First-principles data

Ga4Bi3As (space group P-43m)
functional: r2SCAN+rVV10
energy above hull: 47 meV/atom
cohesive energy: 2.92 eV/atom
states at Fermi level: 0.03 per eV per atom
unenhanced Sommerfeld coefficient: 0.64 mJ/(mol K²)
density: 7.00 g/cm³
formation energy with spin-orbit coupling: -0.042 eV/atom

PtSi (space group R-3m)
functional: r2SCAN
energy above hull: 61 meV/atom
cohesive energy: 5.80 eV/atom
states at Fermi level: 0.28 per eV per atom
unenhanced Sommerfeld coefficient: 1.32 mJ/(mol K²)
density: 11.46 g/cm³
formation energy with spin-orbit coupling: -0.615 eV/atom
expt.: PtSi (MnP type, Pnma): density = 12.394 g/cm³ (X-ray density); PtSi (Pnma): formation enthalpy = -120 kJ/mol, or -0.62 eV/atom (298.15 K)